Crystal	Symmetry	System	experiment	Theory	Result
KBe2BO3F2	R32	-	optical gap = 8.45 eV (UV absorption edge)	HSE06	computed band gap Eg 8.13 eV
CeLaRb2Te4	P2/m	-	-	r2SCAN+rVV10	magnetic moment 0.00 μB per atom
rock salt YP	Fm-3m	conduction electrons	-	HSE06 + SOC	Seebeck coefficient at 600 K and a carrier concentration of 1e+18 cm⁻³ -16 uV/K; Seebeck coefficient at 600 K and a carrier concentration of 1e+19 cm⁻³ -17 uV/K; Seebeck coefficient at 600 K and a carrier concentration of 1e+20 cm⁻³ -26 uV/K; Seebeck coefficient at 600 K and a carrier concentration of 1e+21 cm⁻³ -34 uV/K
FeZnO2	Pmmm	-	-	PET-OMat-S (machine-learned potential)	cell volume per atom 10.5 Å³ per atom
Ta3HfLaO11	C2	-	-	r²SCAN	mean La Bader volume 19.0 Å^3; mean Hf Bader volume 9.7 Å^3; mean Ta Bader volume 9.0 Å^3; mean O Bader volume 13.7 Å^3
Rh2LaB2C	I4/mmm	-	-	r²SCAN	L* value 75; CIELAB red-green coordinate a* 0.00; b* -1; CIELAB chroma C* 1
SnZnAu2Sr	F222	I-4m2 order	-	r²SCAN	electronic density of states near the Fermi level (within about 0.4 eV) 0.433 states/eV per atom
Sr2Ge2Bi	Cmmm	-	-	r2SCAN+rVV10	elastic constant C44 13.9 GPa; elastic constant C55 33.3 GPa; elastic constant C66 6.9 GPa
tetragonal Hf5Te4 (100)/tetragonal Hf3Si2 (100) stack	-	-	-	r2SCAN+rVV10	work of separation W_sep 2.26 J/m^2; closest atomic contact across the interface 2.58 Å; Φ(Hf5Te4) − Φ(Hf3Si2) -0.0441 eV
FeB-type NiY	Pnma	-	-	r²SCAN	shortest Ni–Ni bond length 2.47 Å; shortest Y–Ni bond length 2.87 Å
KTi3F9	C2	-	-	r2SCAN+U	ΔHf -3.51 eV per atom
IrSr2N	P4/mmm	-	-	r2SCAN+rVV10	avg. Bader charge (Sr) 1.20 e; avg. Bader charge (Ir) -0.90 e; avg. Bader charge (N) -1.37 e